Computed values

According to HSE, K2Tl2CdF6 (C2/m) has a calculated E_g of 4.7 eV.
At the HSE level, PbMg4Zn14Sn3Te2O32 (C2) shows a calculated E_g of 3.0 eV.
At the HSE level, a random alloy of MgTe0.5Se0.5 (P63mc) shows a calculated E_g of 3.1 eV.
At the HSE level, TlSCN (Pbcm) shows a calculated E_g of 2.7 eV.
At the HSE level, rhombohedral Al2AsGaIn3P3Sb2 (R3) shows a calculated E_g of 0.3 eV.
According to HSE, the (100) surface of tetragonal Al2ScSi (I-4m2) (3.9 Å thin film) has a calculated E_g of 0.0 eV.
At the HSE level, tetragonal Mn2S4Zr (P4_122) shows a calculated E_g of 1.2 eV.
According to PBE0, tetragonal AsCa2H (P4/nmm) (at the lattice parameters of Ca2SbH) has a calculated E_g of 2.1 eV.
According to CAM-B3LYP, wurtzite ZnO (P63mc) (on the r2SCAN structure) has a calculated E_g of 5.6 eV. In the lab, it shows a band gap of 3.2 eV (300 K).
At the r²SCAN level, hexagonal AlEu3S7V (P6_3) shows a calculated E_g of 0.0 eV.
According to HSE, rhombohedral N2UZr (R-3m) has a calculated E_g of 0.0 eV.
At the r²SCAN level, orthorhombic BiLuNiPt2Sn2Zr2 (C222_1) shows a calculated E_g of 0.7 eV.
According to r²SCAN, Co8Cu (I4/mmm) has a calculated E_g of 0.0 eV.
At the HSE level, tetragonal RhSiY (P4/nmm) shows a calculated E_g of 0.0 eV.
According to HSE, SrFe2O(BO3)2 (R32) has a calculated E_g of 4.6 eV.
According to HSE, tetragonal Rb4Se4Si (P4_2/nmc) has a calculated E_g of 3.2 eV.
According to GGA-PBE, monoclinic HKO (P2_1/c) has a calculated E_g of 3.7 eV.
At the HSE level, tetragonal Mo2O8PrTl (P4/nnc) (remark: 4f levels left out) shows a calculated E_g of 4.6 eV.
At the HSEsol level, monoclinic Hg2S3Sn4Te3 (Pm) shows a calculated E_g of 0.8 eV.
At the HSE level, monoclinic I4O3W2 (C2/m) shows a calculated E_g of 0.0 eV.
At the HSE level, monoclinic Br5ClLi6 (C2/m) shows a calculated E_g of 6.3 eV.
At the DD-r2SCANH level, Ca6W2N6O (R-3) shows a calculated E_g of 2.5 eV.
At the DD-r2SCANH level, triclinic Bi4O7 (P-1) ((100)-plane biaxial strain: -3%) shows a calculated E_g of 2.4 eV. Measurements on unstrained Bi4O7 (P-1) find a band gap of 1.89 eV (optical gap quoted from earlier work).
According to HSE, triclinic AlMg2Si2 (P-1) has a calculated E_g of 0.0 eV.